1. CGdOs2P (space group No. 63), Mössbauer signal from 155Gd nuclei: r²SCAN Gd isomer shift relative to the SmPd3 source 0.63 mm/s, e²qQ for Gd 3.06 mm/s, gadolinium electric field gradient (Vzz) 6.95 ×10²¹ V/m², asymmetry parameter η of the Gd EFG tensor 0.01
2. α-Ta2C (space group P-3m1), +1.2% shear strain between [11-20] and [1-100]: LDA (VWN) (remark: doubtful) mean Fermi speed 3.925 10⁵ m/s
3. KNaYF5 (space group C2/c): r²SCAN calculated minimum direct band gap 7.13 eV
4. 6H-CSi: r²SCAN (remark: without LO-TO splitting) highest phonon wavenumber at q = 0 (without LO–TO splitting) 955 cm-1; vs measured: CSi (3-layer polytype, F-43m): highest zone-centre phonon 795 cm⁻¹ (Raman)